formula	symmetry	system	theory	remark	result	measured
Mo2TbNaO8	I-4	-	r²SCAN	-	volume 12.7 Å³/atom	-
MoWSe2S2	P-6m2	-	r2SCAN+rVV10	-	formation energy -0.82 eV/atom	-
B2P2O7F2	P1	-	r²SCAN	-	magnetic moment 0.00 μB/atom	-
Li2SbTe9	P-3m1	-	r2SCAN+rVV10, from the optical spectrum	-	plasma energy of the free electrons 5.40 eV	-
double perovskite calcium orthotellurate	-	-	r²SCAN	-	magnetic moment 0.00 μB/atom	-
thallium(I) iodide	Fm-3m	-	r2SCAN+rVV10	-	formation energy -0.70 eV/atom	TlI (Cmcm): formation enthalpy = -123.8 kJ/mol, or -0.6416 eV/atom (298 K)
Li4Mn3O8	F222	-	r2SCAN+U	-	computed least direct gap 1.26 eV	-
SnRh4B2	I4/mcm	-	r²SCAN	-	density 9.50 g/cm³; energy above competing phases 99 meV/atom; cohesive energy 5.69 eV/atom; states at Fermi level 0.39 per eV per atom	-
TaO2I	Cmcm	-	rev-vdW-DF2	-	density 7.33 g/cm³; energy above competing phases -21 meV/atom	-
4H-gallium selenide	-	2D sheet, 1L	LDA	-	cleavage energy 0.15 J/m2	-
cubic strontium chloride	-	-	PBE0@PBE	-	computed band gap 7.46 eV	band gap = 7.5 eV (Cl K and L2)
C2N4S2	C2/m	-	r²SCAN	-	magnetic moment 0.00 μB/atom	-
Sr2SeO	P4/mmm	-	PET-OMAD-S (machine-learned potential)	doubtful: the cell and its end members may not have kept one structure	energy of mixing from SrO and SrSe in the Fm-3m structure 358.3 meV/atom	-
cubic perovskite LAO	-	+2% [110] uniaxial strain	GW (G0W0 from PBE)	-	computed smallest direct gap 4.688 eV	unstrained LaAlO3 (R-3c): band gap = 5.6 eV (single crystal, optical measurement)
Tl2SeO3	P321	-	HSE	-	computed band gap 3.21 eV	-
Hg3HfSc2C2	P-3m1	-	r2SCAN+rVV10	-	magnetic moment 0.00 μB/atom	-
NbRb2ClF6	Fmm2	-	HSE06+D3	-	formation energy -3.01 eV/atom	-
Ag3SbI6	R3	-	r2SCAN+rVV10	-	density 5.38 g/cm³; energy above competing phases 36 meV/atom; cohesive energy 2.37 eV/atom	-
LiYS2	R-3m	-	GGA-PBEsol	-	formation energy -1.91 eV/atom	-
PdRb2As2	Cmcm	-	r2SCAN+rVV10	-	lowest optical vibration 47 cm⁻¹; highest vibration at Γ, with the longitudinal shift 289 cm⁻¹	-
ZnGaSe2	P3m1	-	DD-RSH-CAM with spin-orbit coupling	-	computed band gap 1.91 eV	-
cesium aluminum molybdate	P-3m1	-	HSE	-	static dielectric constant 6.6	-
palmierite-type barium orthophosphate	-	-	r²SCAN	-	static dielectric constant 13.7	-
CuCaN	I4/mmm	NM calculation	HSE	-	formation energy -0.53 eV/atom	-